Task: estimate the r2SCANh result for monoclinic Ga2SrO4 (space group P21/m, No. 11).
Answer: static dielectric constant 12.0
Experimentally, Ga2SrO4 (phase not stated) has a static permittivity of 9.2 (ceramic, at microwave frequency, sintered at 1275 C).

Q: What does GGA-PBEsol give for a neutral P-site vacancy (next to 1 Al and 3 In) in rhombohedral Al2GaInP4 (space group R3m, No. 160) (32-atom cell, from the pure elements)?
A: The formation energy is 2.22 eV.

Task: estimate the r2SCAN with spin-orbit coupling, self-consistent result for orthorhombic BiMn2As (space group Pnma, No. 62).
Answer: self-consistent anisotropy constant K in r2SCAN 2.38 MJ/m³ and self-consistent anisotropy energy per magnetic atom in r2SCAN 0.620 meV

Task: estimate the r²SCAN result for CaCoZn2Ga (space group P4/mmm).
Answer: mean interband ε2 from 800 to 2500 nm 10

Task: estimate the r2SCAN+rVV10 result for rhombohedral CaSiCl (space group R-3m, No. 166).
Answer: nearest neighbours (Si–Si) 2.43 Å and nearest neighbours (Ca–Cl) 2.70 Å

Q: What does r2SCAN+U give for Na2BaUF8 (space group P1)?
A: The nearest neighbours (Na–F) is 2.22 Å, the nearest neighbours (U–F) is 2.25 Å and the nearest neighbours (Ba–F) is 2.59 Å.

Q: What does r2SCAN+rVV10 give for a disordered solid solution of Ge0.5Y0.5Te (space group Fm-3m, No. 225) (remark: The cell didn't keep the structure that is given, since its atoms moved up to 1.8 Å from their sites, so its values are those of a distorted form)?
A: The mean lengths of the given structures bonds (Ge–Te) is 3.25 Å and the mean lengths of the given structures bonds (Y–Te) is 3.14 Å.

Task: estimate the GGA-PBEsol result for Nb2PdNiZn2In2 (space group P-4m2) (remark: without LO-TO splitting).
Answer: highest zone-center phonon 229 cm⁻¹

Task: estimate the HSE06+D3(BJ) result for monoclinic C6H7N3O3 (space group P21/c, No. 14) (remark: doubtful).
Answer: electron effective mass 4.08 electron masses

Q: What does r²SCAN give for NiCuP (space group F-43m)?
A: The plasma frequency is 7.43 eV, the rms Fermi velocity is 6.96 ×10⁵ m/s and the resistivity times mean free path is 6.27 ×10⁻¹⁶ Ω m².

Q: What does r²SCAN give for Ca2MgGe2O7 (space group P-421m)?
A: The field gradient Vzz (Ca) is -3.34 ×10²¹ V/m², the field gradient's asymmetry (Ca) is 0.42, the quadrupole coupling size (Ca) is 3.29 MHz, the highest NQR line (Ca) is 0.693 MHz, the field gradient Vzz (Mg) is -0.065 ×10²¹ V/m² and the field gradient's asymmetry (Mg) is 0.00.

Q: What does r2SCAN+D3(BJ) give for Ti4GeSe10 (space group P-3m1) (on the lattice of Ti4SnSe10)?
A: The mean distance to the nearest neighbour is 2.563 Å and the mean distance from the Ge site to its 6 nearest neighbours is 2.559 Å.

Task: estimate the r²SCAN result for hexagonal TaGe2 (space group P6222, No. 180) (at 15 GPa).
Answer: volume 14.8 Å³ per atom
Measurements on TaGe2 (P6222) at ambient pressure find a volume of 15.79 Å³/atom (diffraction).

Q: What does HSE give for rhombohedral Sr6MgHfB6O18 (space group R-3, No. 148)?
A: The calculated band gap is 6.68 eV.

Task: estimate the r2SCAN+rVV10 shifted to the HSE06 gap result for K3Sm3HfS8 (space group R-3m).
Answer: refractive index at long wavelengths 2.21, electronic permittivity 4.88, refractive index at 589 nm 2.34, birefringence at long wavelengths 0.164, birefringence at 589 nm 0.213 and Abbe number 12

Task: estimate the r2SCAN, at 300 K with vibrations result for monoclinic NbInO4 (space group P2/c, No. 13).
Answer: volume 12.2 Å³ per atom
Measurements on it find a volume of 11.96 Å³/atom (diffraction).